Calculated properties

| formula | space group | system | functional | remark | calculated maximum gap around the Fermi energy [eV] | calculated energy gap between occupied and unoccupied states [eV] | experiment |
|---|---|---|---|---|---|---|---|
| HgSSe3Zn3 | #1 | iodine replacing selenium (next to 4 Zn), 1 in 12 | DFT-HSE06 | - | 1.371 | 0.000 | - |
| Ge2N2O | #8 | tungsten replacing germanium, 1 in 12 | DFT-PBEsol | doubtful: it relaxed to a cell whose proportions differ from the given one's by over 8% | 2.300 | 0.000 | - |
| Cd2GeP4Si | #82 | tin replacing phosphorus, 1 in 20 | SOGGA | doubtful: the moment doesn't fit the electron count, so bands are partly filled on this k-mesh | 0.621 | 0.000 | - |
| BrHHfSe | - | atomically thin sheet | EV93 | - | 2.363 | 2.363 | - |
| AlAs4Ga7P4 | #160 | cadmium replacing gallium (site 2 of 7), 4.76% Cd | DFT-HSE06 | - | 1.490 | 0.000 | - |
| Cd3Zn3S2Se4 | Cm | Hg substituting for Zn (site 2 of 3), 1 in 9 | DFT-HSE06 | - | 1.846 | 1.846 | - |
| ordered Cd0.25Zn0.75O | #215 | nitrogen replacing oxygen, 1 in 16 | DFT-r2SCAN | - | 0.481 | 0.481 | Cd0.25Zn0.75O (alloy, P63mc): band gap = 2.46 eV (film, near-band-edge luminescence) |
| LaO6Y3 | #146 | - | DFT-r2SCAN | - | 4.787 | 4.787 | - |